Calculations on tetragonal BiCaSr in I4/mmm, No. 139 with r2SCAN+rVV10 yield a volume of 35.6 Å³/atom.

Calculations on monoclinic ScHg₂Br₅ in C2/m, No. 12 with r2SCAN+rVV10 yield a volume of 30.0 Å³/atom.

Calculations on rhombohedral Cs₂I₅Br in R3m, No. 160 with r2SCAN+rVV10 yield a volume of 43.8 Å³/atom.

With DFT (PBE), we obtain for hexagonal thallium (Tl) in P6₃/mmc, No. 194 (2 GPa) a volume of 29.5 Å³/atom. In the lab, Tl (P63/mmc) at ambient pressure shows a volume of 28.04 Å³/atom (5 K, diffraction).

With DFT (r2SCAN), we obtain for Fe3NiAs4 in P21/m a volume of 14.1 Å³/atom.

Calculations on triclinic As₈O₁₁ in P1, No. 1 with DFT (r2SCAN) yield a volume of 17.4 Å³/atom.

Calculations on RbPbCl3 in P63 with r2SCAN+rVV10 yield a volume of 36.9 Å³/atom.

Calculations on LaPtSb in F-43m with DFT (PBE) yield a volume of 27.0 Å³/atom.